Experiments find that Cs2IrF6 (P-3m1, 9 atoms per cell, 296 K, diffraction) has a unit-cell volume of 169 Å³.

Experiments find that BaMoO4 (tetragonal, I41/a, Z = 4, ball-milled 30 min at 850 rpm, 27 nm crystallites, powder XRD) has a unit-cell volume of 399.3 Å³.

Experiments find that CuAl2O4 (alloy, Fd-3m, 56 atoms per cell, powder X-ray diffraction refinement) has a unit-cell volume of 527.7 Å³.

Experiments find that EuSi2Ag2 (I4/mmm, Z = 2, diffraction) has a unit-cell volume of 193.7 Å³.

Experiments find that Cu3Au (ordered cubic, Pm-3m, Z = 1) has a unit-cell volume of 52.31 Å³.

Experiment gives CuH8C12I2N2O4 (P21/c, 58 atoms per cell, 293 K, diffraction) a unit-cell volume of 795.1 Å³.

Experiments find that Lu2Fe3Si5 (Sc2Fe3Si5 type, P4/mnc, 40 atoms per cell) has a unit-cell volume of 576 Å³.

Experiment gives AsI3F6 (P-1, Z = 2, diffraction) a unit-cell volume of 481.5 Å³.

Experiments find that Ba (bcc, Im-3m, 2 atoms per cell, not marked as room temperature, probably low temperature) has a unit-cell volume of 125 Å³.

Experiment gives LiSn4Ir (I4/mcm, 24 atoms per cell, diffraction) a unit-cell volume of 485.1 Å³.

Experiments find that NbGeIr (Pnma, Z = 4, diffraction) has a unit-cell volume of 186.2 Å³.

Experiments find that Ca (α cF4, Fm-3m, 4 atoms per cell) has a unit-cell volume of 174 Å³.

Experiments find that Rb3PW12O40 (Pn-3m, 112 atoms per cell, 295 K, diffraction) has a unit-cell volume of 1586 Å³.

Experiment gives NaHSeO4 (P21/c, Z = 4, diffraction) a unit-cell volume of 364.2 Å³.

Experiment gives Sr2NbInO6 (P21/c, 20 atoms per cell, diffraction) a unit-cell volume of 267.1 Å³.

Experiments find that MnBe12 (ThMn12 type, I4/mmm, 26 atoms per cell) has a unit-cell volume of 225.3 Å³.

Experiment gives K2PtC6N6 (P-31m, 15 atoms per cell, 296 K, diffraction) a unit-cell volume of 315.3 Å³.

Experiment gives NpOS (tetragonal, P4/nmm, Z = 2) a unit-cell volume of 97.3 Å³.

Experiment gives DyNi2B2C (I4/mmm, 12 atoms per cell, 298 K) a unit-cell volume of 131.7 Å³.

Experiments find that AuPb2 (anyuiite, I4/mcm, Z = 4) has a unit-cell volume of 306.4 Å³.

Experiment gives Tl2Sr(PO3)4 (tetragonal, I-4, 38 atoms per cell, X-ray diffraction) a unit-cell volume of 593.3 Å³.

Experiment gives Er2Ti2O7 (Fd-3m, 88 atoms per cell) a unit-cell volume of 1026 Å³.

Experiments find that ZnP2H12C6O14 (P-1, Z = 1, diffraction) has a unit-cell volume of 333.1 Å³.

Experiment gives La2C3 (I-43d, 40 atoms per cell) a unit-cell volume of 685.4 Å³.

Experiments find that RbNbSiO5 (P212121, 96 atoms per cell, diffraction) has a unit-cell volume of 1515 Å³.

Experiment gives Na5P3O10 (C2/c, Z = 4, diffraction) a unit-cell volume of 941.9 Å³.

Experiment gives NpAl3 (Pm-3m, Z = 1, X-ray diffraction) a unit-cell volume of 77.42 Å³.

Experiments find that C16H11Cl4CsO6 (P-1, 38 atoms per cell, 200 K, diffraction) has a unit-cell volume of 507.9 Å³.

Experiment gives CaFeSeO (Cmc21, 16 atoms per cell, 295 K, synchrotron powder XRD) a unit-cell volume of 305.8 Å³.

Experiments find that Na3As (P63/mmc, 8 atoms per cell, diffraction) has a unit-cell volume of 201.4 Å³.

Experiments find that ZrH (P42/mmc, Z = 2, diffraction) has a unit-cell volume of 52.03 Å³.

Experiments find that LiBeH8CNOF4 (P21/c, 68 atoms per cell, 293 K, diffraction) has a unit-cell volume of 597.4 Å³.